Within PBEsol+D3(BJ), tetragonal AgMgSn2Sr (No. 119) is found to have a V/N of 24.5 Å³ per atom.
Within r²SCAN, tetragonal F6InNaRb2 (No. 87) (remark: doubtful) is found to have a V/N of 16.2 Å³ per atom.
Within HSE, orthorhombic PbSe3Sn2 (No. 71) is found to have a V/N of 27.9 Å³ per atom.
As measured, unstrained O8Ta3 (Pmma) has a volume of 13.02 Å³/atom (diffraction). Within HSEsol, orthorhombic O8Ta3 (No. 51) (ε_[010] = +1.5%, uniaxial) is found to have a V/N of 13.3 Å³ per atom.
Within r²SCAN, tetragonal Ag2CoF6 (No. 136) is found to have a V/N of 13.8 Å³ per atom.
Within r2SCAN+rVV10, monoclinic Cl8In2Zn (No. 12) is found to have a V/N of 24.8 Å³ per atom.
tetragonal HgPbS2 (No. 115) (at a pressure of 0.5 GPa) was studied in DFT-LDA, where its V/N equals 28.5 Å³ per atom.
Measurements on ZnTe (F-43m) find a volume of 28.22 Å³/atom (diffraction). Within r2SCAN+rVV10, cubic zinc telluride (ZnTe) (No. 204) is found to have a V/N of 76.9 Å³ per atom.
Within r²SCAN, trigonal NbTi (No. 164) (m/n superlattice, m = 2, n = 2) is found to have a V/N of 17.9 Å³ per atom.
monoclinic Bi2Pd3Se2 (No. 12) (ε_[001] = +0.75%, uniaxial) was studied in GGA-PBEsol, where its V/N equals 21.4 Å³ per atom.
cubic krypton (Kr) (No. 223) was studied in HSE06+D3, where its V/N equals 58.3 Å³ per atom.
Experimentally, unstrained SrCO3 (Pnma) has a volume of 12.95 Å³/atom (diffraction). rhombohedral strontium carbonate (SrCO3) (No. 160) ((11-20)-plane biaxial strain: -0.75%) was studied in HSE, where its V/N equals 13.0 Å³ per atom.